First-principles data

Formula  Symmetry  System  experiment  Functional  Remark  Result
Ag2EuF2S2Sr  P4mm  -  -  r²SCAN  -  EFG tensor eigenvalue Vzz for Ag -1.54 ×10²¹ V/m²; EFG asymmetry (Ag) 0.39; EFG tensor eigenvalue Vzz for Sr 1.96 ×10²¹ V/m²; EFG asymmetry (Sr) 0.00; Sr NQCC (absolute value) 14.5 MHz; maximum strontium nuclear quadrupole resonance (NQR) frequency 2.41 MHz
marcasite-type NiSb2(110) deposited on orthorhombic As2O5(101)  -  -  -  r2SCAN+rVV10 with HSE06 band edges  this method failed a lab check: a barrier's change between two metals on one substrate  ΦBn 0.44 eV; ΦBp 3.35 eV
Pm-3m CsPbCl3(100) on F-43m ZnTe(110)  -  -  -  r2SCAN+rVV10  -  ideal work of separation 0.31 J/m^2; shortest nearest-neighbor distance across the interface 2.34 Å; interfacial dipole -0.87 eV
Al2Ce3I2  C2/m  -  -  r2SCAN+rVV10  -  5d-projected local density of states at the Fermi level per eV per cerium atom 0.70; 4f-projected local density of states at the Fermi level per eV per cerium atom 0.40; 3p-projected local density of states at the Fermi level per eV per aluminum atom 0.15; 5p-projected local density of states at the Fermi level per eV per iodine atom 0.031
wolframite-type magnesium molybdate  -  -  MgMoO4 (C2/m): optical gap = 4.97 eV (the energy at which the edge's Urbach tails converge, from 100 to 500 K, by optical absorption, on a single crystal)  r2SCANh  -  calculated band-gap energy 3.8 eV
CuMn2O12P3  P-1  -  -  r2SCAN+U  -  P–O nearest-neighbor distance 1.49 Å; Mn–O nearest-neighbor distance 1.83 Å; Cu–O nearest-neighbor distance 1.91 Å
AuCuSn  I4/mmm  (110)-oriented surface  -  GGA-PBEsol  -  E_surf 0.8 J/m^2
IrPd2Y3  Cmmm  -  -  r²SCAN  -  unscreened plasma frequency 5.13 eV; Fermi-surface rms average of vF 6.40 ×10⁵ m/s; figure of merit ρ0λ 12.4 ×10⁻¹⁶ Ω m²; minimum plasma energy ħω_p 4.98 eV; maximum plasma energy ħω_p 5.37 eV; ρ0λ along the best axis 11.4 ×10⁻¹⁶ Ω m²
Mg3MoO6  R-3  -  -  r²SCAN  -  net magnetization 0.0 μB per atom
Na2CeSbSe4  P2/m  -  -  r2SCAN+rVV10  -  hole eff. mass (b direction) 22 m_e
C3Sc4  I-43d  cobalt at the scandium position, optimal growth conditions for forming the defect  -  r2SCAN with HSE06 band edges  further charges may be stable  formation energy (EF = Eg/2) 1.63 eV
AlBPSb  Pm  under biaxial strain of -3% in the (001) plane  -  SCAN  -  atomic volume 19 Å³ per atom
Cu3Ir2  R-3m  (10-11)-oriented surface, 4.6 Å thick  -  LDA  doubtful: it includes the strain energy of another functional's geometry  E_surf 3.0 J/m^2
La2Ni8As  Amm2  -  -  r²SCAN  -  La 5d electron count per atom (filled states) 2.5; occupied La 5d band center relative to the Fermi level -2.82 eV; La 4f electron count per atom (filled states) 0.2; occupied La 4f band center relative to the Fermi level -1.79 eV; Ni 3d electron count per atom (filled states) 8.8; occupied Ni 3d band center relative to the Fermi level -1.84 eV
rock-salt MgO(100) on top of rhombohedral B6P(10-11)  -  -  -  r2SCAN+rVV10 with HSE06 band edges  -  valence band offset ΔEv (positive if lower in B6P) 0.602 eV; conduction band offset ΔEc (positive if lower in B6P) 4.09 eV
PbZnF6  R-3  electrons  -  r2SCAN+SOC  -  600 K Seebeck coefficient when doped to 1e+18 carriers per cubic centimeter -530 μV/K; 600 K Seebeck coefficient when doped to 1e+19 carriers per cubic centimeter -334 μV/K; 600 K Seebeck coefficient when doped to 1e+20 carriers per cubic centimeter -152 μV/K; 600 K Seebeck coefficient when doped to 1e+21 carriers per cubic centimeter -43 μV/K
Pt4Si  I4/m  -  -  r²SCAN  -  mean Pt Bader volume 16.8 Å³; mean Si Bader volume 7.0 Å³
Ba4O10Sn3  I4/mmm  antisite tin on the barium sublattice, 4e site (0, 0, 0.3)  -  r2SCAN with HSE06 band edges  further charges may be stable  charge-state transition level (2+/0) referenced to the VBM 2.05 eV; charge-state transition level (2+/0) under the CBM 1.08 eV
BaYAgSe2S  Cmcm  electrons  -  r2SCAN+SOC  -  300 K Seebeck coefficient when doped to 1e+18 carriers per cubic centimeter -441 μV/K; 300 K Seebeck coefficient when doped to 1e+19 carriers per cubic centimeter -248 μV/K; 300 K Seebeck coefficient when doped to 1e+20 carriers per cubic centimeter -91 μV/K; 300 K Seebeck coefficient when doped to 1e+21 carriers per cubic centimeter -25 μV/K
rock-salt strontium telluride  -  yttrium at the strontium position  -  r2SCAN+rVV10 with HSE06 band edges  further charges may be stable  number of unpaired electrons (q = +1) 0.00; number of unpaired electrons (q = 0) 1
molybdenum sesquioxide (Mo2O3)  Pbcn  -  -  r2SCAN+DMFT at 600 K  -  magnetic-ion contribution to the states at the poorer edge of the DMFT gap (0 if there is no gap or a wide band sets it) 0.00 %
Nb3Rh2Ta3  R32  -  -  r²SCAN  -  calculated band-gap energy 0.0 eV
PdTaZn2  P4/mmm  -  -  r²SCAN  -  bulk elastic modulus 165 GPa
CGaMnZr  P-6m2  -  -  PET-OMat-S (machine-learned potential)  -  lowest zone-center optical phonon frequency (negative if imaginary) 74.49 cm-1